- delafossite CuGaO₂ in R3̄m, rhombohedral: DFT-PBEsol volume per atom 10.9 Å^3/atom; vs experiment: volume = 11.32 Å³/atom (diffraction)
- NaW₂O₂Br₆ in Immm, orthorhombic: optB86b-vdW volume per atom 23.4 Å^3/atom
- LiInHfO₄ in Imma, orthorhombic: DFT-r2SCAN formation energy from the elements -2.66 eV per atom
- C6H4O2NCl in P1: r²SCAN+D4 net spin moment 0.00 Bohr magnetons per atom